CaSn (Cmcm): theory against experiment

Entropy at 300 K. Calculations give 81.58 J/(K mol CaSn) with PBEsol and 82 J/(K mol CaSn) with PET-OMAD-S (machine-learned potential). In the lab it is 70.7 J/(mol K) (standard entropy, 298 K).

Melting point. Calculations give 1318 K with r²SCAN and 1177 K with PBEsol. Experiment gives 1260 K and 1283 K.

Formation energy. Calculations give -0.75 eV/atom with r²SCAN, -0.772 eV/atom with r2SCAN+rVV10, -0.657 eV/atom with PET-OMat-S (machine-learned potential), -0.764 eV/atom with PET-MAD-S 1.6 (machine-learned potential), -0.664 eV/atom with MACE-MPA-0 (machine-learned potential), -0.704 eV/atom with PET-OMAD-S (machine-learned potential), -0.704 eV/atom with PBE+D3(BJ), -0.737 eV/atom with WC, -0.65 eV/atom with PBE, -0.662 eV/atom with optB88-vdW, -0.706 eV/atom with PBEsol and -0.754 eV/atom with LDA. Measurements give -38 kcal/mol, or -0.824 eV/atom (formation enthalpy, 298 K).